Calculated properties

ZrNbNi in P21/m
functional: r2SCAN
Zr 4d projected DOS at the Fermi level (states/eV per Zr atom): 0.59
Nb 4d projected DOS at the Fermi level (states/eV per Nb atom): 0.52
Ni 3d projected DOS at the Fermi level (states/eV per Ni atom): 0.31

La-Au-In compound LaAu$_{2}$In$_{2}$ in #129
functional: r2SCAN
average volume per atom: 24 Å^3/atom

La-Ga compound LaGa$_{2}$ in #191
functional: PBEsol
B$_{0}$: 75 GPa

ε-FeO(OH) in Pmn21
functional: r2SCAN+U
B$_{0}$: 145 GPa
experiment: bulk modulus 142.8 GPa (powder, energy-dispersive XRD in a multi-anvil press)

technetium beryllium silicide (Tc$_{5}$BeSi$_{2}$) in #140, (110) face
functional: r2SCAN
surface energy σ: 2.5 J/m^2

NH$_{4}$BH$_{4}$ in #28
functional: r2SCAN+rVV10 shifted to the HSE06 gap
long-wavelength limit of the optical refractive index n$_{∞}$: 1.62
ε$_{inf}$: 2.61
refractive index at 589 nm: 1.63
Δn(λ → ∞): 0.009
589 nm birefringence: 0.009
Abbe number: 50

melt-quenched amorphous (Nb$_{2}$O$_{5}$)$_{0.67}$(La$_{2}$O$_{3}$)$_{0.33}$
functional: r2SCAN+rVV10
remark: a learned potential made the glass
harmonic phonon specific heat at 500 K: 0.495 J/g·K
harmonic phonon specific heat at 600 K: 0.511 J/g·K

rhodium zinc germanide (Rh$_{3}$Zn$_{2}$Ge) in #164
functional: r2SCAN
R at λ = 450 nm: 49 %
R at λ = 550 nm: 51 %
R at λ = 633 nm: 48 %
R at λ = 650 nm: 48 %